First-principles data

| Crystal | Space group | System | Method | Remark | Result | observed |
|---|---|---|---|---|---|---|
| GaMg2Li | #225 | - | r²SCAN | - | ρ_ph(300 K) along the best-conducting direction (r2SCAN) 26.29 micro-ohm cm; maximum-to-minimum directional resistivity ratio from the r²SCAN functional 1; phonon-limited electrical resistivity at 77 K from the Ziman formula 4.29 micro-ohm cm; phonon-limited temperature coefficient of resistivity α (r2SCAN, 300 K) 0.36 % per K; r2SCAN Drude scattering time τ at 300 K 13.1 fs; intraband plasma energy at the r2SCAN level 3.77 eV | - |
| InAl2N3 | #164 | - | GGA-PBEsol | - | ρ 6.011 g/cm^3; mean nearest-neighbor separation 2.096 Å; unit-cell parameter a 3.003 Å; unit-cell parameter c 7.454 Å; average distance from the Al site to its 6 nearest neighbors 2.071 Å | - |
| Fe2CaNa2O5 | #2 | - | r2SCAN+U | - | magnetic moment 0.0 μ_B/atom | - |
| ordered AlP0.75As0.25 | #160 | - | PET-MAD-S 1.6 (machine-learned potential) | - | polycrystalline shear modulus in the Voigt-Reuss-Hill approximation 45.39 GPa; Young's modulus E in the Hill approximation 113.7 GPa; C11 146.3 GPa; C12 46.70 GPa; C13 36.71 GPa; C33 156.7 GPa | - |
| LiRbS | #129 | - | HSE | - | E_form -1.3 eV per atom | - |
| WHf2CN2 | #156 | on the lattice of Nb2WCN2 | GGA-PBEsol | - | mean nearest-neighbor separation 2.176 Å; average distance from the Hf site to its 6 nearest neighbors 2.246 Å | - |
| TlGeBrF2 | #11 | - | r2SCAN+rVV10 | - | magnetic moment 0.0 μ_B/atom | - |
| Ba2(OH)3I | P-62m | - | r2SCAN+rVV10 | - | rigidity modulus 15 GPa; modulus of elasticity 40.7 GPa | - |
| SiO2: α-quartz with 1 F and 2 H added, in charge state −1, structure 38e950 | - | - | r²SCAN | - | energy relative to the initial configuration -1.92 eV | - |
| Mn3Na5O8 | #5 | - | r2SCAN+U | the magnetic order is undecided | largest site-resolved magnetic moment 3.10 Bohr magnetons; saturation magnetization 0.00 T; ferromagnetic stabilization energy relative to the lowest competing magnetic order -1 meV per magnetic atom | - |
| CdCsSb | #129 | - | r²SCAN | - | ρ 5.47 g/cm^3; energy above the lowest-energy combination of other phases -68 meV per atom; cohesive energy 1.96 eV per atom; density of states at the Fermi energy 0.10 per eV per atom | - |
| Co16W6Si7 | #225 | - | r²SCAN | - | ρ 11.20 g/cm^3; cohesive energy 5.58 eV per atom | - |
| Ga2Sr2I | #194 | - | GGA-PBEsol | - | ρ(300 K) for 8 nm × 8 nm wire 91.7 micro-ohm cm | - |
| BaVS3 | Cmc21 | - | r²SCAN | - | calculated smallest valence-to-conduction band separation at the same k-point 0.70 eV | - |
| TlYTe2 | #166 | - | LDA | - | volume per atom 32 Å^3/atom | - |
| Be3HgMgS5 | #160 | - | GGA-PBEsol | - | E_form -0.9 eV per atom | - |
| PdHgRb2Cl6 | #87 | - | r2SCAN+rVV10 | - | volume per atom 28 Å^3/atom | - |
| SnCsSe3 | #2 | - | r2SCAN+rVV10, averaged at 300 K | - | average effective mass of holes 1.84 mₑ | - |
| NiCoSi2 | #123 | - | PET-OMat-S (machine-learned potential) | - | volume per atom 11 Å^3/atom | - |
| cinnabar-type HgSe | #152 | - | r2SCAN+rVV10 | - | incompressibility 26 GPa | HgSe (zinc blende, F-43m): bulk modulus = 51.6 GPa (high-pressure elastic constant measurement) |
| L10 AlTi | - | - | vdW-DF | - | volume per atom 17 Å^3/atom | - |
| Al2CsF7 | #175 | - | r2SCAN+rVV10 | - | ρ 3.70 g/cm^3; energy above the lowest-energy combination of other phases 17 meV per atom; cohesive energy 5.21 eV per atom | - |
| SnBrCl | Pnma | - | HSEsol | - | E_form -0.9 eV per atom | - |
| Sn3Sr2Li | #191 | - | r2SCAN+rVV10 | - | spin polarization of the current (negative for minority spin) 0.0 %; Fermi velocity (RMS average) 5.18 10⁵ m/s; ħω_p (minimum over directions) 1.82 eV; ρ_0λ 39.7 10⁻¹⁶ Ω m²; best-axis ρλ product 20.4 10⁻¹⁶ Ω m²; ρλ figure of merit along the least favorable axis 75.6 10⁻¹⁶ Ω m² | - |